Within r²SCAN + SOC, F3 H6 In1 N2 (C2/m, #12) is found to have a spin splitting ΔEVB of 0.00 meV, a k-linear spin-splitting coefficient of the valence band of 0.00 eV Å, an energy separation of the spin-split conduction bands of 0.00 meV and a conduction-band spin-splitting coefficient α of 0.00 eV Å.

Within r²SCANh, O7 Te3 Tl2 (P-1, #2) (remark: without LO-TO splitting) is found to have a highest optical phonon frequency at Γ of 785 cm-1.

Within r²SCAN+rVV10, Ba1 Cu2 S3 Se1 Sn1 (P1, #1) is found to have a K/G of 2.17, a longitudinal sound velocity of 3.75 km s⁻¹, a transverse speed of sound of 2.01 km s⁻¹, a Debye velocity of 2.24 km s⁻¹, a ΘD of 231 K and a minimum lattice thermal conductivity κ_min of 0.52 W m⁻¹ K⁻¹.

Within GW (G0W0 from r²SCAN), Cd1 Se1 Te1 Zn1 (I2_12_12_1, #24) is found to have a theoretical minimum direct band gap of 1.86 eV, a renormalisation factor Z at the valence-band maximum of 0.78, a Z_CBM of 0.80, a theoretical Eg (with SOC) of 1.65 eV and a theoretical lowest direct bandgap including spin-orbit interaction of 1.65 eV.

Within r²SCAN+rVV10, Mg1 P4 Pd5 (P2/c, #13) is found to have a total magnetic moment per atom of 0.0 μB per atom.

F2 I2 O6 Ti1 (P2_1, #4) was studied in r²SCAN+rVV10, where its ΔHf equals -1.5 eV per atom.

Se1 Ti1 (Pm-3m, #221) was studied in r²SCAN+D3(BJ), where its atomic volume equals 16 Å³ per atom. Measurements on Se1 Ti1 (P63/mmc) find a volume of 17.06 Å³/atom (diffraction).

Within r²SCAN+rVV10, Ba2 Cl7 Sc1 (P2_1, #4) is found to have an elastic stiffness C46 of 1.2 GPa.

Within r²SCAN, As1 C1 Nb1 Ti1 (P6_3mc, #186) is found to have a 3d orbital population per Ti atom (occupied states) of 2.9, a DOS-weighted average of E − EF over occupied Ti 3d states of -2.70 eV, a 4d orbital population per Nb atom (occupied states) of 4.1, a 2p orbital population per C atom (occupied states) of 3.3, a DOS-weighted average of E − EF over occupied C 2p states of -3.88 eV and a 4s orbital population per As atom (occupied states) of 1.5.

Within HSE, Ca4O3F2 (C2/m) is found to have a theoretical minimum direct band gap of 5.64 eV and a theoretical Eg (with SOC) of 5.64 eV.

Rb2S(110) (Fm-3m) grown on Si(110) (Fd-3m) was studied in r²SCAN+rVV10, where its work of separation equals 0.929 J/m^2, its minimum atom–atom distance between film and substrate equals 2.18 Å and its interfacial dipole shift equals -3.33 eV.

Within r²SCAN+rVV10, Ag1 Br6 Cs2 Lu1 (Fm-3m, #225) is found to have a minimum Lu–Br interatomic distance of 2.72 Å, a minimum Ag–Br interatomic distance of 2.81 Å and a minimum Cs–Br interatomic distance of 3.91 Å.